Calculations on the Ca-Pt-Ga compound CaPt₂Ga (R3̄m, rhombohedral) with r2SCAN yield a lightness (L*) of 80, a redness (a*) of 2, a CIELAB b* of 4 and a colour coordinate C* (CIELAB) of 4.
Calculations on C₉H₁₈N₂O₃S (P2₁, monoclinic) with r2SCAN+rVV10 yield an E_hull of 142 meV atom⁻¹, a cohesive energy of 4.33 eV/atom and a crystal density of 1.49 g/cm³.
Calculations on the sodium lead manganese chloride Na₂PbMnCl₆ (R3, rhombohedral) with r2SCAN+U+rVV10 yield an E_hull of 39 meV atom⁻¹, a crystal density of 3.42 g/cm³ and a SOC-corrected formation energy of -1.675 eV/atom.
Calculations on the Mo 3d5/2 core level of SrMoO3 (C2/m) with HSE06 yield a binding energy below the valence band edge of 227.55 eV.
Calculations on yttrium sesquichloride (C2/m, monoclinic) with r2SCAN+rVV10 yield an electron effective mass m_n* (density of states) of 2.9 m₀, a N_C (300 K) of 1.2e+20 cm⁻³, an energy separation between the two lowest conduction bands of 0.10 eV, a hole effective mass m_h* of 3.7 m₀, a density of states effective mass of holes of 7.2 m₀ and an effective density of states in the valence band at room temperature of 4.8e+20 cm⁻³.
Calculations on a (100)-oriented surface of La-Pd-Ag compound La₄Pd₂Ag₅ (P2/m, monoclinic) (film 22.1 angstroms in thickness) with HSE06 (remark: doubtful: it includes the strain energy of another functional's geometry) yield an E_surf of 0.84 J/m².
With SevenNet-0 (machine-learned potential), we obtain for the cesium nickel hydride Cs₂NiH₄ (I4/mmm, tetragonal) a mean atomic volume of 20.5 Å³/atom.
With rVV10, we obtain for the Cr-Pd compound CrPd₈ (I4/mmm, tetragonal) (AFM, alternating (101) planes) (remark: doubtful: it includes the strain energy of another functional's geometry) an E − E(FM start) of -44.14 meV per Cr atom.
With r2SCAN, we obtain for the Y-Cu-Au compound Y₂CuAu (Amm2, orthorhombic) (remark: metallic, and in good metals electrons carry most of the heat) a κ_el at room temperature from the Wiedemann–Franz relation of 21 W/(m·K), a Pugh's ratio B/G of 5.31, a longitudinal wave velocity of 3.54 km s⁻¹, a speed of sound (transverse waves) of 1.37 km s⁻¹, a v_m of 1.56 km s⁻¹, a θ_Debye of 164 K and a κ_min of 0.44 W/(m·K).
With HSE06, we obtain for Cs3Bi2Br9 (P-3m1) a calculated bandgap of 3.13 eV. When it is measured, the optical gap is 2.58 eV (layered vacancy-ordered triple perovskite, powder, 300 K, diffuse reflectance).
With r2SCAN, we obtain for the Sr-Sc-Pt compound SrSc₄Pt₅ (P4/mmm, tetragonal) an interband imaginary permittivity ε″ at 3 eV of 4.1 and an interband imaginary permittivity ε″ at 5 eV of 14.
With r2SCAN+rVV10, we obtain for the potassium thallium chloride K₄Tl₃Cl₈ (C2/m, monoclinic) a partial DOS of Tl 6s states at E_F per eV and Tl atom of 0.87, a partial DOS of Tl 6p states at E_F per eV and Tl atom of 0.031 and a partial DOS of Cl 3p states at E_F per eV and Cl atom of 0.58.
Calculations on the thallium manganese telluride Tl₂MnTe₂ (Ibam, orthorhombic) with r2SCAN+rVV10 yield a hole effective mass along the c axis of 0.59 m₀, a m_h* (∥ a) of 0.74 m₀ and a hole effective mass along b of 2.1 m₀.
With r2SCAN+rVV10, we obtain for RbTl2SmBr6 (R3) an in-plane (ab) electron effective mass of 2.3 m₀ and an electron effective mass along c of 1.6 m₀.
Calculations on a neutral Cu vacancy in Sc5Cu2 (C2/c) (28-atom cell) with PBEsol yield a density of states N(E) averaged over approximately E_F ± 0.4 eV of 1.144 states/eV per atom.
Calculations on lithium tetraiodoaluminate (I4̄, tetragonal) with r2SCAN+rVV10 yield an E_hull of 6 meV atom⁻¹, a cohesive energy of 2.84 eV/atom, a crystal density of 3.91 g/cm³ and a SOC-corrected formation energy of -0.958 eV/atom.
With r2SCAN, we obtain for the Sc-Rh-Pt compound Sc₅Rh₂Pt (I4/mcm, tetragonal) a nearest-neighbour Rh–Rh distance of 2.65 angstrom, a closest Sc–Rh contact distance of 2.67 angstrom and a closest Sc–Pt contact distance of 2.91 angstrom.
Calculations on the In_{Cu} defect in CuAu-ordered copper indium sulfide (in the growth environment that most promotes this defect) with r2SCAN with HSE06 band edges (remark: further charges may be stable) yield a ΔH_f (E_F = E_VBM + E_g/2) of 0.41 eV.
Calculations on the palladium iridium telluride Pd₂IrTe₂ (Ibam, orthorhombic) with r2SCAN yield a product of resistivity and electron mean free path along the least favourable axis of 26.1 ×10⁻¹⁶ Ω m².
With bond-order (force field), we obtain for hexagonal cadmium telluride (+1% uniaxial deformation along [0001]) (remark: without LO-TO splitting) a highest optical phonon frequency at Γ of 184 1/cm. When unstrained CdTe (F-43m) is measured, the highest zone-centre phonon is 141 cm⁻¹ (Raman scattering).
With r2SCAN, we obtain for the silver indium antimonide Ag₆InSb (P6̄m2, hexagonal) a real part of the relative permittivity at 633 nm of -19 and an ε_2 at 633 nm of 16.
Calculations on Sr₆MnIn(BO₃)₆ (P1̄, triclinic) with r2SCAN+U and HSE06 yield a highest polar LO phonon frequency of 1368 1/cm.
With r2SCAN, we obtain for the strontium nickel zinc germanide SrNiZnGe₂ (I4̄m2, tetragonal) a partial DOS of Sr 4d states at E_F per eV and Sr atom of 0.30, a partial DOS of Ni 3d states at E_F per eV and Ni atom of 0.70, a partial DOS of Zn 3d states at E_F per eV and Zn atom of 0.017, a partial DOS of Ge 4s states at E_F per eV and Ge atom of 0.037 and a partial DOS of Ge 4p states at E_F per eV and Ge atom of 0.36.
Calculations on the Li-Nb-Pt-Cd compound LiNbPtCd (F4̄3m, cubic) with PBEsol yield an effective mass of electrons of 0.25 m₀.
Calculations on the Zr_{Tb} defect in strontium terbium aluminum selenide Sr₂TbAlSe₅ (Cmc2₁, orthorhombic) with r2SCAN+rVV10 with HSE06 band edges (remark: further charges may be stable) yield an emission bandwidth at room temperature for hole capture by a center of charge 0 of 0.32 eV.
With r2SCAN, we obtain for the La-Pd-Ag compound La₃Pd₄Ag₂ (C2/m, monoclinic) a K_0 of 77 GPa.
Calculations on the Mg-Zr-Sn compound Mg₁₄ZrSn (P6̄m2, hexagonal) with r2SCAN yield a zirconium 4d occupation number per atom of 4.1, a band center ε_4d − E_F of occupied Zr states of -0.98 eV, a tin 5s occupation number per atom of 1.8, a band center ε_5s − E_F of occupied Sn states of -7.47 eV, a tin 5p occupation number per atom of 4.2 and a band center ε_5p − E_F of occupied Sn states of -2.85 eV.
With r2SCAN+rVV10, we obtain for CuS₂F (C222₁, orthorhombic) a mean phonon frequency ⟨ω⟩ for Cu atoms of 159 1/cm, a mean phonon frequency ⟨ω⟩ for S atoms of 273 1/cm and a mean phonon frequency ⟨ω⟩ for F atoms of 250 1/cm.
With r2SCAN, we obtain for LaGaTeO₆ (P3̄1c, trigonal) (300 K) a κ_L ∥ a (within one 100 nm grain) of 5.4 W/(m·K), a b-axis lattice thermal conductivity of a single 100 nm grain of 5.4 W/(m·K) and a c-axis lattice thermal conductivity of a single 100 nm grain of 4.1 W/(m·K).
Calculations on the Oᵢ defect in rutile titanium dioxide (in the growth environment that most promotes this defect) with r2SCAN with HSE06 band edges (remark: further charges may be stable) yield an E_f(q = 0, E_F = E_VBM) of 3.24 eV and an E_f(q = -2, E_F = E_VBM) of 6.72 eV.
Calculations on the scandium hafnium zirconium nitride ScHf₂Zr₃N₆ (C2/m, monoclinic) with r2SCAN yield a VLT (10 nm film) of 69 %, a spectral width of the indefinite-permittivity range of 0.00 eV and a mean imaginary dielectric constant ε₂ due to interband transitions at wavelengths of 800 to 2500 nm of 26.
Calculations on Si in dilute solid solution in Pt-Sn compound Pt₂Sn₃ (P6₃/mmc, hexagonal) with r2SCAN (remark: it replaces Sn; with a chemical potential of -0.13 eV for the replaced atom) yield an enthalpy of solution from the pure element of -0.07 eV.